First-principles data

- magnesium hydride (MgH2) in R3, no. 146: r2SCAN static εr 8
- YPd2In in Fm-3m, no. 225: r2SCAN G-modulus 34 GPa, Young's modulus 93 GPa
- α-uranium oxytetrafluoride: HSE06 computed minimum direct band gap 4.78 eV
- alpha-Ga2O3 in R-3c: PBE electron effective mass m* 0.21 m_0; vs experiment: Ga2O3 (alpha (corundum, rhombohedral), R-3c): electron mass 0.316 m_e (film, along c, infrared ellipsometry)